DFT results

Q: What does HSE06 give for the Be$_{\mathrm{Al}}$–Hf$_{\mathrm{Al}}$ pair in AlN?
A: The E$_{bind}$ (positive = bound) for (Be$_{\mathrm{Al}}$–Hf$_{\mathrm{Al}}$)$^{+}$ formed from Be$_{\mathrm{Al}}^{0}$ + Hf$_{\mathrm{Al}}^{+}$ is 0.19 eV, the E$_{bind}$ (positive = bound) for (Be$_{\mathrm{Al}}$–Hf$_{\mathrm{Al}}$)$^{0}$ formed from Be$_{\mathrm{Al}}^{-}$ + Hf$_{\mathrm{Al}}^{+}$ is 0.74 eV and the E$_{bind}$ (positive = bound) for (Be$_{\mathrm{Al}}$–Hf$_{\mathrm{Al}}$)$^{-}$ formed from Be$_{\mathrm{Al}}^{-}$ + Hf$_{\mathrm{Al}}^{0}$ is 0.30 eV.

Task: estimate the r²SCAN result for CaAgVO$_4$ (space group Pnma, #62).
Answer: electron DOS effective mass 2.5 m_0, effective conduction band density of states (300 K) 9.9e+19 per cm³, energy offset of the second conduction band from the first 0.00 eV, m$_h$* 1.9 m_0, valence band DOS mass 4.1 m_0 and valence-band effective DOS at room temperature 2.1e+20 per cm³

Q: What does r2SCAN+SOC give for Tl$_2$CuAsO$_4$ (space group P2$_1$/c, #14)?
A: The spin splitting of the valence band is 0.00 meV, the coefficient α of the SOC-induced valence-band spin splitting is 0.00 eV Å, the conduction band spin-splitting energy is 0.00 meV and the conduction band spin splitting parameter α$_c$ is 0.00 eV Å.

Task: estimate the HSEsol+SOC result for the point defect Zr$_{\mathrm{Y}}$ in Y$_2$Co$_3$Ge (space group R$\bar{3}$m, #166) (1 in 8).
Answer: electronic density of states near the Fermi level (within about 0.4 eV) 0.468 states/eV per atom

Task: estimate the r²SCAN result for Ti$_2$TaPd$_3$ (space group Cmmm, #65).
Answer: C$_{44}$ 91.7 GPa, C$_{55}$ 93.2 GPa and C$_{66}$ 83.9 GPa

Q: What does r²SCAN give for Y$_2$IrCu$_3$Ga$_4$ (space group P$\bar{4}$m2, #115)?
A: The unscreened Drude plasma frequency ħω_p is 4.55 eV, the lowest unscreened intraband plasma energy over electric-field directions is 3.07 eV, the lowest-energy plasmon is 14.51 eV, the plasmonic FOM (−Re ε/Im ε) at 633 nm is 0.61, the solar absorptance α$_s$ (opaque) is 36 % and the fraction of daylight transmitted by a 10-nm-thick film is 35 %.

Task: estimate the r²SCAN result for Zr$_4$TaFe$_5$ (space group P4/mmm, #123).
Answer: net spin moment 0.00 μB/atom

Task: estimate the r2SCAN+U shifted to the HSE06 gap result for PbMoF5 (space group C2/c).
Answer: long-wavelength refractive index 1.66, high-frequency dielectric constant ε$_∞$ 2.77, n(589 nm) 1.69, long-wavelength Δn 0.038, Δn(589 nm) 0.041 and Abbe's number 32

Q: What does WC give for wurtzite HgTe?
A: The Voigt–Reuss–Hill shear modulus is 13.43 GPa, the modulus of elasticity (Hill average) is 36.37 GPa, the second-order elastic constant C$_{11}$ is 60.56 GPa, the second-order elastic constant C$_{12}$ is 35.51 GPa, the second-order elastic constant C$_{13}$ is 27.47 GPa and the second-order elastic constant C$_{33}$ is 72.18 GPa.
When HgTe (F-43m) is measured, the shear modulus is 14.7 GPa and the Young's modulus is 39.4 GPa (290 K, Hill average from single-crystal stiffnesses).

Task: estimate the TPSS result for ordered Sc$_{0.5}$Al$_{0.5}$N (space group P4/mmm, #123) (+2.4% biaxial strain in the (001) plane).
Answer: computed lowest direct bandgap 0.827 eV

Q: What does r2SCAN+rVV10 with HSE06 band edges give for the point defect V$_{\mathrm{Zn}}$ in CsTmZnSe$_3$ (space group Cmcm, #63) (in the growth that favours it most) (remark: further charges may be stable)?
A: The defect formation energy of the +2 charge state for E$_F$ at the valence band edge is 1.15 eV, the defect formation energy of the 0 charge state for E$_F$ at the valence band edge is 1.51 eV, the defect formation energy of the -1 charge state for E$_F$ at the valence band edge is 1.91 eV and the defect formation energy of the -2 charge state for E$_F$ at the valence band edge is 3.00 eV.

Task: estimate the r2SCAN+U result for BaPu$_2$Cl$_8$ (space group Cm, #8).
Answer: formation energy relative to the convex hull 16 meV per atom and ρ$_{calc}$ 5.20 g/cm³

Q: What does HSE06 give for the point defect W$_{\mathrm{Nb}}$ in O$_{0.7143}$Nb$_{0.2857}$ glass (remark: this method failed its lab check; a learned potential made the glass)?
A: The site-to-site standard deviation of the ε(+1/0) transition level relative to the valence band maximum is 0.14 eV.

Task: estimate the SCAN result for FeNiMn$_2$O$_6$ (space group R3, #146) (remark: not the ground state).
Answer: maximum atom-resolved spin moment 3.863 μB

Task: estimate the r2SCAN+SOC result for electrons in the conduction band of CuGa$_3$As$_2$Se$_2$ (space group P$\bar{4}$m2, #115) (remark: The undoped crystal's own electrons and holes change the coefficient by 10 μV/K or more up to 10¹⁸ per cm³ at 600 K and up to 10¹⁹ at 900 K, and the second set's often at heavier doping and lower temperature too. Those values hang on the gap, and on giving electrons and holes the same relaxation time. r2SCAN usually makes a gap too narrow. HSE06 gives these bands a gap of 0.91 eV).
Answer: thermopower at 900 K for a doping level of 1e+18 cm⁻³ -155 μV K⁻¹, thermopower at 900 K for a doping level of 1e+19 cm⁻³ -168 μV K⁻¹ and thermopower at 900 K for a doping level of 1e+20 cm⁻³ -131 μV K⁻¹

Task: estimate the r²SCAN result for BaLaNi$_2$ (space group Amm2, #38).
Answer: intraband plasma frequency 2.51 eV, root-mean-square Fermi velocity 2.47 ×10⁵ m/s, ρλ 21.8 ×10⁻¹⁶ Ω m², minimum plasma energy ħω_p 2.08 eV, plasma frequency along the direction where it is highest 2.91 eV and figure of merit ρλ along the optimal transport axis 18.0 ×10⁻¹⁶ Ω m²